DFT results

tetragonal AlAs₅Ga₂In₂ (I4̄m2, #119) by r²SCAN -> reciprocal of the direction-averaged inverse hole effective mass 0.118 m0
ZB gallium arsenide, nitrogen–nitrogen complex (N_As–N_As) by HSE -> pairing energy for N_As⁰ + N_As⁰ -> (N_As–N_As)⁰ (positive if bound) -0.25 eV
tetragonal Fe₅NbV₄ (P4/mmm, #123) by r²SCAN -> avg. Bader charge (Nb) 0.68 e, avg. Bader charge (V) 0.80 e, avg. Bader charge (Fe) -0.78 e
triclinic C₇H₁₂Cl₃NO₄S (P1̄, #2) by r²SCAN+rVV10 -> average Bader volume of C 7.1 Å3, average Bader volume of H 5.1 Å3, average Bader volume of O 17.0 Å3, average Bader volume of N 13.5 Å3, average Bader volume of S 26.8 Å3, average Bader volume of Cl 28.7 Å3
MgPb3Sn2Se6 (P3m1), +2% uniaxial strain along [11-20], other dimensions held by GGA-PBEsol -> theoretical E_gap 0.0 eV
monoclinic Cl₄SSm₂ (C2/c, #15), electrons in the conduction band by r²SCAN + spin-orbit coupling -> highest power factor normalised by the relaxation time at 300 K 18 ×10¹⁰ W/(m K² s), highest power factor normalised by the relaxation time at 600 K 27 ×10¹⁰ W/(m K² s), highest power factor normalised by the relaxation time at 900 K 27 ×10¹⁰ W/(m K² s)
Rb3Ac(AsO4)2 (P-3m1) by r²SCAN -> theoretical E_gap 4.4 eV
TlPa3O8 (R-3m) by r²SCAN+rVV10 -> atomic volume 15 A^3/atom
Na2Ga2O3 (C2/m) by HSE -> theoretical lowest direct bandgap 3.74 eV, theoretical SOC-corrected band gap 3.70 eV
palladium(111) deposited on SrMg₂Sb₂(0001) by r²SCAN+rVV10 -> d_min (film–substrate) 2.58 angstrom, interfacial dipole 2.00 eV
orthorhombic Cu₅Pt₆Sn (Cmmm, #65) by r²SCAN -> mean ε2 over 800–2500 nm (interband only, no Drude term) 27
tetragonal Ge₂Ni₂PtTi (P4mm, #99) by PET-OMat-S (machine-learned potential) -> atomic volume 14 A^3/atom
tetragonal Na₅Cm₄Si₄O₁₆F (I4̄, #82) by r²SCAN -> distance to the convex hull 0.0 meV per atom, cohesion energy 5.93 eV/atom, ρ_calc 6.42 g/cm^3, total magnetic moment 0.00 μB per formula unit, formation energy with SOC -3.064 eV/atom
diamond cubic silicon, bismuth–vacancy pair (Bi_Si–V_Si) by HSE -> pairing energy for p-type limit, EF = Ev (positive if bound) 1.14 eV, pairing energy for EF = Ev + Eg/2 (positive if bound) 1.76 eV, pairing energy for neutral defects (positive if bound) 2.29 eV
epsilon-gallium selenide by r²SCAN+rVV10 -> linear strain along a (%) per 1% increase in volume 0.14, % change in c per 1% change in cell volume 0.71
tetragonal niobium tetratelluride (NbTe₄) (P4/ncc, #130) by r²SCAN+rVV10 -> theoretical SOC-corrected band gap 0.00 eV [experimental value: NbTe4 (P4/mcc): band gap = 0 eV (metallic, no gap)]
hexagonal F₂HK (P6₃/mmc, #194) by HSE -> theoretical direct band gap 8.762 eV
orthorhombic CdK₂Sb₂Sr (Pmc2₁, #26) by r²SCAN and r²SCAN+rVV10 (remark: signs depend on the cell's orientation) -> ionic contribution to the Pockels coefficient r23 0.78 pm/V, ionic contribution to the Pockels coefficient r42 0.32 pm/V, ionic contribution to the Pockels coefficient r51 -0.09 pm/V, ionic contribution to the Pockels coefficient r33 2.98 pm/V, ionic contribution to the Pockels coefficient r13 1.09 pm/V
orthorhombic Si₆TiV₂ (C222, #21) by r²SCAN+D3(BJ)-ATM -> E_form -0.5 eV/atom
CrFe (Cmme) by r²SCAN -> product of resistivity and electron mean free path along the least favourable axis 51.7 ×10⁻¹⁶ Ω m²
cubic Laves phase EuPt₂ by r²SCAN+U -> mean local plus induced spin moment per Eu atom 7.17 Bohr magnetons
La3Te4 (I-43d) by MS2 -> longitudinal elastic wave velocity 3.65 km s⁻¹, vT 1.99 km s⁻¹, Debye temperature TD 209 K [experimental value: Debye temperature = 205 K (calorimetric, low-temperature heat capacity)]
monoclinic NiRhSb₆ (C2/m, #12), 121Sb Mössbauer parameters by r²SCAN+rVV10 -> mean IS (vs. InSb) -1.01 mm/s
tetragonal BaO₃Pd₂ (I4₁/amd, #141), (110)-oriented surface, terminated by a half-occupied layer of Pd over BaO₃ by r²SCAN -> offset of occupied surface levels above the VB edge 0.14 eV, isotropic surface stress f (tensile positive) 1.5 N/m
tetragonal MoO₁₂Sb₄ (I4/mmm, #139) by r²SCAN+U shifted to the HSE06 gap -> n(0) 2.10, optical dielectric constant 4.41, refractive index at 589 nm 2.19, long-wavelength birefringence 0.070, 589 nm birefringence 0.076, direct absorption edge (α = 1 μm⁻¹) 2.90 eV
tetragonal AsBa₂F₂Hg₂Sb (P4mm, #99) by HSE -> theoretical E_gap 0.0 eV
naldrettite (Pd₂Sb), (150)-oriented surface by r²SCAN -> surface energy γ 0.9 J m-2
Ag3Mg2PtO6 (C2/m) by r²SCAN (remark: may be too low, without LO-TO splitting) -> highest phonon frequency ω_max 650 cm⁻¹
rhombohedral RhS₆Ti₃ (R3̄, #148) by r²SCAN -> ε2^inter(0.5 eV) 54, ε2^inter(0.75 eV) 34, ε2^inter(1 eV) 18, ε2^inter(1.25 eV) 13, ε2^inter(1.5 eV) 9.3, ε2^inter(2 eV) 12
hexagonal CaNi₃Si₂ (P6/mmm, #191), strontium on the calcium site (Sr_Ca), 1 out of 6 by r²SCAN -> length of lattice vector a 5.213 angstrom, unit-cell edge length c 3.556 angstrom, average distance from the dopant site to its 18 nearest neighbors 3.150 angstrom, volume change per atom 1.135 %
BaIn2O4 (Pnma), electrons by HSE06 + spin-orbit coupling -> Seebeck coefficient (1e+18 cm⁻³ doping, 600 K) -419 μV K⁻¹, Seebeck coefficient (1e+19 cm⁻³ doping, 600 K) -228 μV K⁻¹, Seebeck coefficient (1e+20 cm⁻³ doping, 600 K) -81 μV K⁻¹
monoclinic Cs₂O₅Se₂ (Cm, #8) by r²SCAN+rVV10 -> effective mass of holes in the c direction 2.7 m0, mh* along b 13 m0, effective hole mass mh along the reciprocal axis a* 18 m0